Measurements on Cr (Im-3m) find a Sommerfeld coefficient of 1.4 mJ/(mol K²) (bcc). Calculations on bcc chromium (Cr) with PBEsol+DMFT yield an electronic specific heat coefficient C$_{el}$/T of 1.912 mJ/(mol K²).
Calculations on Sr$_2$GeSi in P2$_1$/m, No. 11 with r2SCAN yield a formation energy relative to the convex hull of 6 meV atom⁻¹, a crystal binding energy relative to isolated atoms of 3.66 eV/atom, a density of states at the Fermi level of 0.28 per eV per atom, a band-structure Sommerfeld coefficient γ$_{band}$ of 2.60 mJ/(mol K²) and a mass density of 4.06 g cm⁻³.
With PBEsol+DMFT, we obtain for BaNi$_2$SbAs in I4mm, No. 107 an electronic specific heat coefficient C$_{el}$/T of 9.575 mJ/(mol K²).
Calculations on melt-quenched amorphous SiAlO$_x$N$_y$ (Si:Al = 67:33, O:N = 61:39) with r²SCAN+rVV10 (remark: a learned potential made the glass) yield a S$_{vib}$ at room temperature of 1.44 k_B per atom and a zero-point energy per atom of 103 meV atom⁻¹.
With r2SCAN, we obtain for VMnPtGa in F-43m, No. 216 a formation energy relative to the convex hull of 0.0 meV atom⁻¹, a crystal binding energy relative to isolated atoms of 4.70 eV/atom, a density of states at the Fermi level of 0.33 per eV per atom, a band-structure Sommerfeld coefficient γ$_{band}$ of 3.12 mJ/(mol K²), a mass density of 10.71 g cm⁻³ and an energy of formation including the spin-orbit interaction of -0.587 eV/atom.
Calculations on Sc$_2$Cu$_3$Zn in P6$_3$/mmc, No. 194 with r2SCAN yield a formation energy relative to the convex hull of 5 meV atom⁻¹, a crystal binding energy relative to isolated atoms of 3.82 eV/atom, a density of states at the Fermi level of 0.64 per eV per atom, a band-structure Sommerfeld coefficient γ$_{band}$ of 9.06 mJ/(mol K²) and a mass density of 6.33 g cm⁻³.
Experiment gives B0.857143O0.142857 (alloy, R-3m) a standard entropy of 5.621 J/(mol K) (298.15 K). With r2SCAN, we obtain for alpha-boron suboxide (B6O) a S$_{vib}$(50 K) of 0.0 J/(mol K), a S$_{vib}$(100 K) of 2.1 J/(mol K), a S$_{vib}$(200 K) of 14.0 J/(mol K), a S$_{vib}$(298 K) of 35.0 J/(mol K), a S$_{vib}$(600 K) of 107.8 J/(mol K) and a S$_{vib}$(1000 K) of 182.0 J/(mol K).
With PBEsol+DMFT, we obtain for the (100) facet of YCoSi in P4/nmm, No. 129 (3.9-Å-thick slab) an electronic specific heat coefficient C$_{el}$/T of 6.111 mJ/(mol K²).
With r2SCAN, we obtain for ScIn$_3$S$_6$ in P2$_1$/m, No. 11 a constant-volume heat capacity at 50 K of 64 J/(mol K), a constant-volume heat capacity at 100 K of 140 J/(mol K), a constant-volume heat capacity at 200 K of 209 J/(mol K), a constant-volume heat capacity at 298 K of 229 J/(mol K), a constant-volume heat capacity at 600 K of 244 J/(mol K) and a constant-volume heat capacity at 1000 K of 248 J/(mol K).
With r2SCAN, we obtain for Mg$_3$In$_2$Sn$_4$ in C2/m, No. 12 a formation energy relative to the convex hull of 132 meV atom⁻¹, a crystal binding energy relative to isolated atoms of 2.55 eV/atom, a density of states at the Fermi level of 0.42 per eV per atom, a band-structure Sommerfeld coefficient γ$_{band}$ of 8.91 mJ/(mol K²), a mass density of 5.82 g cm⁻³ and an energy of formation including the spin-orbit interaction of 0.003 eV/atom.
With r²SCAN+rVV10, we obtain for La$_4$PCl$_5$ in C2/m, No. 12 a formation energy relative to the convex hull of 27 meV atom⁻¹, a crystal binding energy relative to isolated atoms of 5.03 eV/atom, a density of states at the Fermi level of 0.37 per eV per atom, a band-structure Sommerfeld coefficient γ$_{band}$ of 8.7 mJ/(mol K²) and a mass density of 4.28 g cm⁻³.
With r2SCAN, we obtain for Ag$_2$Mn$_2$AlS$_6$ in C2/m, No. 12 a formation energy relative to the convex hull of 46 meV atom⁻¹, a crystal binding energy relative to isolated atoms of 3.78 eV/atom, a density of states at the Fermi level of 0.19 per eV per atom, a band-structure Sommerfeld coefficient γ$_{band}$ of 4.8 mJ/(mol K²) and a mass density of 4.45 g cm⁻³.